Calculated properties

We ran PET-OMat-S (machine-learned potential) on Rh3Ga2Al (P4/mmm) and found that its frequency of the lowest Γ-point optical mode (negative values denote imaginary frequencies) is 84.38 cm^-1.
When TaCoRu2 (P4/mmm) is calculated with r2SCAN, the density of electronic states at εF is 0.92 per eV per atom.
We ran r2SCAN+U on Rb3Ca2UO6 (C2/m) and found that its calcium electric field gradient (Vzz) is 3.08 ×10²¹ V/m², its calcium electric field gradient (EFG) asymmetry parameter is 0.08, its Ca quadrupolar coupling magnitude is 3.04 MHz and its highest-frequency Ca NQR line is 0.650 MHz.
We ran r2SCAN+rVV10 on Lu(OH)2Cl (P2_1/m) (300 K) and found that its cubic-to-harmonic force ratio in percent at classical thermal displacements is 17.
We ran r2SCAN on Sr5In5Sn (P-6m2) and found that its interband ε2 at 0.5 eV is 28, its interband ε2 at 0.75 eV is 22, its interband ε2 at 1 eV is 33, its interband ε2 at 1.25 eV is 38, its interband ε2 at 1.5 eV is 31 and its interband ε2 at 2 eV is 21.
When Cl on O's site next to interstitial H in α-Al2O3 (R-3c) is calculated with HSE06 (remark: the host may rearrange around Cl_O(-1)), the complex binding energy (EF at the CBM, energy cost of separating the pair) is 0.21 eV.
When Sc2BiSbSe6 (Cm) (+3% shear strain between [001] and [010]) is calculated with MACE-MPA-0+D3(BJ) (machine-learned potential), the strain-induced change in total energy is 1.881 meV atom⁻¹ and the shear stress is 0.799 GPa.
We ran r2SCAN+rVV10 on C28H32ClCuN8S4 (I-4) and found that its chlorine electric field gradient (EFG) asymmetry parameter is 0.00, its Cl quadrupolar coupling magnitude is 5.18 MHz and its highest-frequency Cl NQR line is 2.59 MHz.
When MgAu5Zn6 (Immm) is calculated with r2SCAN, the interband ε2 at 3 eV is 9.1 and the interband ε2 at 5 eV is 3.3.
When O vacancy in In2O(PO4) (P-1) (site 2i at 0.26 0.99 0.04) is calculated with r2SCAN with HSE06 band edges (remark: further charges may be stable), the zero-phonon line (ZPL) for hole capture at q = 0 is 1.75 eV, the reorganization energy for hole capture by the q = 0 defect is 1.16 eV, the average phonon energy for hole capture in charge state 0 is 36 meV, the lower limit of the Huang-Rhys parameter for hole capture at q = 0 is 32.2 and the classical activation energy for non-radiative capture of a hole by the defect with charge 0 is 0.08 eV.
When V2CrB2 (P4/mbm) is calculated with r2SCAN, the computed band gap is 0.00 eV.
We ran rev-vdW-DF2 on Ba2SOCl2 (C2) (in the unit cell of Ca2SOCl2) and found that its electron band mass is 0.77 m_e.
When Fe4Ni (C2/m) is calculated with PBEsol, the magnetization M is 0.00 μB/atom. Experiment gives Fe0.8Ni0.2 (alloy) a saturation moment per atom of 2.22 μB.
When the (101) surface of K2PO3F (Pnma) (ending in 2 O over K, from the bulk band edges) is calculated with r2SCAN, the CBM depth below vacuum is 0.55 eV.
We ran HSE06 on RuTaO4 (I4_1md) and found that its frequency of the lowest Γ-point optical mode (negative values denote imaginary frequencies) is 123.7 cm^-1.
When Ba2Sr3Ca4 (C2/m) is calculated with r2SCAN, the C11 is 16.6 GPa, the C12 is 11.5 GPa, the C13 is 10.7 GPa, the C22 is 14.1 GPa, the C23 is 11.9 GPa and the C33 is 14.9 GPa.
We ran r2SCAN on the (001) surface of UNi2Ge2 (I4/mmm) (ending in Ge over 2 Ni) and found that its work function φ is 4.68 eV.
We ran r2SCAN+rVV10 on K4Np3S8 (R-3m) and found that its energy separation to the next valence band of the same spin is 0.02 eV.
We ran r2SCAN+D3(BJ) on BiSb3Se2Te4 (R3m) and found that its volume per atom is 31.4 Å³/atom.
We ran r2SCAN on K2Pb(SeO4)2 (R-3m) and found that its selenium electric field gradient (Vzz) is -1.27 ×10²¹ V/m² and its selenium electric field gradient (EFG) asymmetry parameter is 0.00.
We ran r2SCAN on Y3Mg4Pd4 (Immm) and found that its unscreened Drude plasma frequency ħω_p is 3.68 eV, its smallest eigenvalue of the unscreened plasma frequency tensor is 3.36 eV, its lowest plasmon excitation energy is 10.91 eV, its plasmonic figure of merit −ε′/ε″ at 633 nm is 1.0, its opaque-surface solar absorptance α_sol is 31 % and its T_lum (film thickness 10 nm) is 37 %.
We ran r2SCAN+rVV10 on P63/mmc Zn(0001) on I4/mmm Ca2ZnN2(001) and found that its minimum distance across the interface d_min is 2.01 Å and its interfacial dipole energy is 2.61 eV.
When KGdBeS3 (Cmcm) is calculated with r2SCAN, the a-axis electron effective mass is 0.71 m_e, the electron effective mass me* along the b direction is 1.2 m_e and the me*[001] is 1.4 m_e.
We ran r2SCAN+rVV10 on AgF2 (Cmce) and found that its c-axis hole effective mass is 2.0 m_e, its mh* along a is 3.8 m_e and its hole effective mass along the b axis is 5.4 m_e.
When TiMnRh2 (P4/mmm) is calculated with r2SCAN, the ρλ along the worst axis is 79.5 ×10⁻¹⁶ Ω m².
We ran r2SCAN on Ni5GaB (P4/mmm) and found that its Ni-3d N(EF) per eV per Ni atom is 0.77, its Ga-4s N(EF) per eV per Ga atom is 0.078, its Ga-4p N(EF) per eV per Ga atom is 0.16 and its B-2p N(EF) per eV per B atom is 0.25.
We ran r2SCAN on Ba4YRu3O12 (Cm) and found that its θCW is -352 K.
We ran HSE06 on the TaVO5(10-1) surface (P2_1/c) (O termination above O, O, V, V, O and TaO3, from the bulk band edges) and found that its surface ionization energy is 9.93 eV.
When Cu2HgO4 (I4_1/amd) is calculated with r2SCAN+U, the formation energy is -0.50 eV/atom.
We ran r2SCAN on HoOF (R-3m) (remark: without LO-TO splitting) and found that its highest Γ-point phonon frequency is 493 cm^-1.
We ran HSE06 on LaRu2GeP (I4mm) (on the lattice of SrRu2GeP) and found that its computed band gap is 0.00 eV.
When VF2 (Pbca) is calculated with r2SCAN, the volume per atom is 11.6 Å³/atom. Measurements on VF2 (P42/mnm) find a volume of 12.44 Å³/atom (diffraction).